Calculations on PdSi64 (R-3m) with r²SCAN shifted to the HSE06 gap yield a refractive index at 589 nm (across c) of 3.94 and a refractive index at 589 nm (along c) of 3.86. Calculations on Cr4O(PO4)2 (P2_1/c) with r²SCAN+U yield an energy above hull of 138 meV/atom and a density of 3.96 g/cm³. With r²SCAN+rVV10 with independent particles and HSE06's gap, at long wavelengths, we obtain for Ba4TiAs4 (P-43n) (gap: HSE06, wavelength: 589, thickness: 500) a long-wave refractive index by independent particles of 2.92 and a long-wave birefringence by independent particles of 0.000. Calculations on Cr6CoAl (P4/mmm) with GGA-PBEsol (remark: doubtful) yield a density of 7.175 g/cm³, a mean distance to the nearest neighbour of 2.447 Å, a lattice constant a of 4.002 Å, a lattice constant c of 5.748 Å and a mean distance from the Cr site to its first shell of neighbours of 2.611 Å. Calculations on C8H10 (Pbca) with rVV10 (remark: doubtful: two programs disagree under rVV10) yield a volume of 9.0 Å³ per atom. When it is measured, the volume is 9.77 Å³/atom (150 K, diffraction). Calculations on H(i) in rhombohedral Al4C3 (R-3m) (in the growth environment that most promotes this defect) with r²SCAN with HSE06 band edges yield a formation energy with Fermi level in mid gap of 1.35 eV. Calculations on Sr2MnSi2O7 (P-421m) with r²SCAN+U yield an energy of formation of -3.14 eV per atom. Calculations on N(O) in ZnGaAlO4 (Imma) (8i site at (0.23, 0.25, 0.02), under the growth conditions most favorable for the defect) with r²SCAN with HSE06 band edges yield a formation energy with Fermi level at valence band top (charge +2) of 0.88 eV, a formation energy with Fermi level at valence band top (charge 0) of 2.95 eV and a formation energy with Fermi level at valence band top (charge -1) of 5.13 eV. Calculations on Rb4FeCrO8 (P2_1/m) with r²SCAN+U yield a calculated band gap of 2.19 eV. With Boltzmann equation in r²SCAN, we obtain for Ca6ZrO8 (Fm-3m) a share of the lattice thermal conductivity that is tunnelling between modes at 300 K by the Boltzmann equation in r2SCAN of 5.56 %, a ratio of the best direction's lattice thermal conductivity to the worst's at 300 K by the Boltzmann equation in r2SCAN of 1.00, a lattice thermal conductivity in its worst direction at 300 K by the Boltzmann equation in r2SCAN of 7.47 W/(m K), a mean width of the phonons, as a share of their frequency, at 300 K by the Boltzmann equation in r2SCAN of 1.94 % and a mean lattice thermal conductivity at 300 K by the Boltzmann equation in r2SCAN of 7.47 W/(m K). Calculations on V(S) in CdZn4Se4S (Imm2) with r²SCAN with HSE06 band edges (remark: further charges may be stable) yield a transition level above valence band (+2/0) of 0.89 eV and a transition level below conduction band (+2/0) of 1.40 eV. With rev-vdW-DF2, we obtain for CuGa2AlO5 (P3m1) a calculated band gap of 0.00 eV. Calculations on TaN (I4_1md) (calculated at 300 K) with r²SCAN yield a cubic forces at classical thermal displacements percent of harmonic of 9, a four phonon percent of heat carrying phonons scattering of 23 and a tunnelling percent of conductivity of 0.00. With r²SCAN+rVV10, we obtain for Rb3PtP2 (C2/c) a mean Bader charge (Rb) of 0.74 e, a mean Bader charge (Pt) of -0.87 e and a mean Bader charge (P) of -0.68 e. Calculations on the Rh3ZnAl2 (001) surface (P4/mmm) with r²SCAN yield a work function of 4.44 eV. Calculations on P21/c Bi2O3(11-1) on Fm-3m Ar(111) with r²SCAN+rVV10 with HSE06 band edges yield a valence offset (film less substrate) of 5.36 eV. Calculations on ScHf2Al6 (P6/mmm) with r²SCAN yield a permittivity at 633 nm (ε1) of 4.7 and a permittivity at 633 nm (ε2) of 19. Calculations on Au4Al3 (I4/mmm) with PET-OMat-S (machine-learned potential) yield a bulk modulus of 110 GPa. Calculations on KCoNpCl6 (P312) with r²SCAN+U+rVV10 yield a calculated least direct gap of 1.16 eV. With r²SCAN, we obtain for GaRuO4 (P2_1/c) (calculated at 300 K) a median free path (heat carriers) of 55 nm, a median speed (heat carriers) of 3.9 km/s and a median lifetime (heat carriers) of 12 ps. Calculations on Sr2Rh5B4 (Fmmm) (spin-orbit: if heavy) with r²SCAN with the coupling to phonons yield a Sommerfeld coefficient γ in r2SCAN, with any correction for spin-orbit coupling of 18.50 mJ/(mol K²). With r²SCAN, we obtain for kyawthuite (BiSbO4) (C2/c) a rms displacement along one axis at 0 K (Bi) of 0.031 Å, a rms displacement along one axis at 0 K (Sb) of 0.028 Å and a rms displacement along one axis at 0 K (O) of 0.056 Å. With HSE, we obtain for a H(i)-V(As) pair in AlAs a net spin moment (charge +2) of 0 μB, a net spin moment (charge 0) of 0 μB, a net spin moment (charge -1) of 1 μB and a net spin moment (charge -2) of 0 μB. Calculations on Y2Ni4SbAs3 (P-4m2) with r²SCAN yield an interband ε2 (0.5 eV) of 69, an interband ε2 (0.75 eV) of 38, an interband ε2 (1 eV) of 24, an interband ε2 (1.25 eV) of 20, an interband ε2 (1.5 eV) of 14 and an interband ε2 (2 eV) of 18. With r²SCAN, we obtain for Ti3Pd5 (P4/mmm) (remark: has imaginary modes) a most imaginary phonon frequency of -47 cm-1 and a highest phonon frequency of 297 cm-1. Calculations on Ti3IrRh2 (P4/mmm) with LDA yield a density of states within about 0.2 eV of the Fermi level of 1.150 states/eV per atom. With HSE, we obtain for Sb(Te) in CdTe (remark: further charges may be stable) a zero phonon line (electron capture at charge 0) of 1.15 eV, a relaxation energy (electron capture at charge 0) of 0.25 eV, a mean phonon energy (electron capture at charge 0) of 16 meV, a lower bound on the Huang Rhys factor (electron capture at charge 0) of 15.2, a classical barrier to nonradiative capture (electron capture at charge 0) of 0.81 eV and an emission peak if radiative (electron capture at charge 0) of 0.90 eV. With r²SCAN+rVV10, we obtain for Pm-3m LuMg(110) on Pnma Ca3SiO(001) (remark: this method failed a lab check: work of separation) a work of separation of 0.91 J/m². Calculations on Sc2Mo2Ge2C (C2/m) with r²SCAN yield a reflectance (450 nm) of 52 %, a reflectance (550 nm) of 50 %, a reflectance (633 nm) of 48 % and a reflectance (650 nm) of 48 %. With r²SCAN, we obtain for Zr6Au3C4 (R-3m) a net moment of 0.00 μB per atom. With sX-LDA, we obtain for AuC4N3 (Ima2) a calculated band gap of 4.27 eV. Calculations on ZrPtSi (Pnma) with r²SCAN yield a percent change of axes for 1 percent of volume (a) of 0.36, a percent change of axes for 1 percent of volume (b) of 0.35 and a percent change of axes for 1 percent of volume (c) of 0.29.